Simulation summary

compound, space group, system, lab value, functional, average volume per atom [Å³ per atom]
Mg4CuZn intermetallic, I422, -, -, HISS, 19.1
ordered Ba0.5Sr0.5Mg, P4/mmm, -, -, r2SCAN, 39.4
Ta3Zr2CN4, P3m1, -, -, LDA, 11.1
CaAg3Zn2 intermetallic, Cmmm, -, -, PET-OMAD-S (machine-learned potential), 18.5
NbV3Se2S6, Pmm2, -, -, r²SCAN+rVV10, 19.1
Ca3Ni2Si2 (calcium nickel silicide), Pbcm, -, -, r2SCAN, 19.8
Ta3Ru3Pt2 intermetallic, Pmmm, -, -, r2SCAN, 15.4
HfTi4Ta, C2/m, -, -, r2SCAN, 18.5
Cs3FeF6 (cesium iron fluoride), Fm-3m, -, -, r²SCAN+U, 21.3
In5Ga2PSb6, R3m, -, -, PBEsol, 31.5
C22H19NOSe, P1, at 1 GPa, "C22H19NOSe (P1) at ambient pressure: volume = 10.32 Å³/atom (100 K, diffraction)", HSE06+D3(BJ), 9.4
rock-salt HfC, Fm-3m, -, -, WC, 12.3
MgCd6S7 (magnesium cadmium sulfide), R3m, -, -, PET-OMat-S (machine-learned potential), 25.7
TiScO3 (titanium scandium oxide), Pm-3m, -, -, PBEsol, 11.0
Mg2Nb2Sc intermetallic, I4/mmm, -, -, SevenNet-0 (machine-learned potential), 20.0
NaInTe2 (sodium indium telluride), P-3m1, -, NaInTe2 (I4/mcm): volume = 31.53 Å³/atom (diffraction), r2SCAN, 30.3